Computed values

PBEsol gives tetragonal Zn3AuPt2 (space group P4/mmm, #123) (remark: without LO-TO splitting) a top optical phonon of 213 cm⁻¹. r2SCAN predicts that monoclinic ZnCuF5 (space group C2/c, #15) (remark: has imaginary modes; without LO-TO splitting) has a top optical phonon of 593 cm⁻¹. r2SCAN gives orthorhombic Zn4BeSe3Te2 (space group Imm2, #44) (-1% uniaxial deformation along [010]) (remark: without LO-TO splitting) a top optical phonon of 485 cm⁻¹. r2SCAN predicts that hexagonal Ru2Ba5O9Br2 (space group P6_3/mmc, #194) (remark: without LO-TO splitting) has a top optical phonon of 762 cm⁻¹. r2SCAN gives monoclinic VZnO3F (space group P2_1/m, #11) (remark: without LO-TO splitting) a top optical phonon of 1004 cm⁻¹. r²SCAN+U predicts that Tl2Mn(H2P2O7)2·2H2O (space group P-1) (remark: without LO-TO splitting) has a top optical phonon of 3410 cm⁻¹. PBEsol gives triclinic Al5Ni4 (space group P-1, #2) (remark: without LO-TO splitting) a top optical phonon of 436 cm⁻¹. r2SCAN predicts that orthorhombic CdMgTe2 (space group Pmc2_1, #26) (remark: without LO-TO splitting) has a top optical phonon of 253 cm⁻¹. r2SCAN predicts that cubic Bi4Cu3La3 (space group I-43d, #220) (remark: without LO-TO splitting) has a top optical phonon of 157 cm⁻¹. PET-MAD-S 1.6 (machine-learned potential) gives orthorhombic AlGa4P3Sb2 (space group Imm2, #44) (remark: without LO-TO splitting) a top optical phonon of 403 cm⁻¹. PET-OMat-S (machine-learned potential) predicts that orthorhombic Mo4Nb3Ta (space group Pmmm, #47) (-0.8% uniaxial deformation along [010]) (remark: without LO-TO splitting) has a top optical phonon of 249 cm⁻¹. PBEsol gives orthorhombic SnPd3 (space group Pmmn, #59) (remark: without LO-TO splitting) a top optical phonon of 211 cm⁻¹. r²SCAN+rVV10 predicts that tetragonal PbO (remark: without LO-TO splitting) has a top optical phonon of 421 cm⁻¹. PBEsol gives rhombohedral SnHfCd2O6 (space group R3, #146) ((0001)-plane biaxial strain: -3%) (remark: without LO-TO splitting) a top optical phonon of 757 cm⁻¹. PET-OMat-S (machine-learned potential) predicts that hexagonal TiScN (space group P-6m2, #187) (remark: without LO-TO splitting) has a top optical phonon of 610 cm⁻¹. rVV10 predicts that monoclinic C18H10Cl2N2O4 (space group P2_1/c, #14) (pressure: 2 GPa) (remark: without LO-TO splitting) has a top optical phonon of 3186 cm⁻¹. vdW-DF3-opt2 gives Rb2CdF2Cl2 (space group I4/mmm) (at 1.5 GPa) (remark: without LO-TO splitting) a top optical phonon of 350 cm⁻¹. r²SCAN+D3(BJ) predicts that orthorhombic Sc4Se3SCl4 (space group Fmm2, #42) (ε_biax = +2% in the (001) plane, all other strains zero) (remark: without LO-TO splitting) has a top optical phonon of 319 cm⁻¹. PBEsol predicts that Mg2YAg (space group F-43m) (remark: without LO-TO splitting) has a top optical phonon of 250 cm⁻¹. PET-OMAD-S (machine-learned potential) gives Hf2N2Se (space group P63/mmc) (remark: without LO-TO splitting) a top optical phonon of 615 cm⁻¹. Experimentally, KI (Fm-3m) has a highest zone-centre phonon of 101 cm⁻¹ (film, far-infrared transmission). rev-vdW-DF2 gives cubic KI (space group Fm-3m, #225) (remark: without LO-TO splitting) a top optical phonon of 105 cm⁻¹. PBEsol predicts that monoclinic Ge2BiInSe5 (space group Cm, #8) (remark: without LO-TO splitting) has a top optical phonon of 189 cm⁻¹. PBEsol gives tetragonal Al2GaSb3 (space group I-4m2, #119) (pressure: 0.5 GPa) (remark: without LO-TO splitting) a top optical phonon of 337 cm⁻¹. HSE06 gives tetragonal PtRu (space group P4/mmm, #123) (remark: without LO-TO splitting) a top optical phonon of 209 cm⁻¹. PET-OMat-S (machine-learned potential) predicts that orthorhombic ZrTa5 (space group Cmmm, #65) (remark: without LO-TO splitting) has a top optical phonon of 175 cm⁻¹. rVV10 gives IFCl2 (space group P-1) (remark: without LO-TO splitting) a top optical phonon of 480 cm⁻¹. PBEsol gives BaRuV2O8 (space group P-3m1) (remark: without LO-TO splitting) a top optical phonon of 943 cm⁻¹. PET-OMat-S (machine-learned potential) predicts that trigonal Ge3SeTe2 (space group P3m1, #156) (remark: without LO-TO splitting) has a top optical phonon of 179 cm⁻¹. HSE06 gives CaF2-type NiSi2 ((111)-plane biaxial strain: +3.6%) (remark: without LO-TO splitting) a top optical phonon of 334 cm⁻¹. r2SCAN gives orthorhombic CaP6N12H4 (space group Cmce, #64) (remark: without LO-TO splitting) a top optical phonon of 3413 cm⁻¹. r²SCAN+rVV10 predicts that Sc4Te5Se (space group C2/m) (remark: without LO-TO splitting) has a top optical phonon of 273 cm⁻¹. In experiments on RuO2 (rutile, P42/mnm), the highest zone-centre phonon is 715 cm⁻¹ (B2g, highest of Raman-active modes only, Raman scattering). r2SCAN gives pyrite-type RuO2 (remark: without LO-TO splitting) a top optical phonon of 616 cm⁻¹.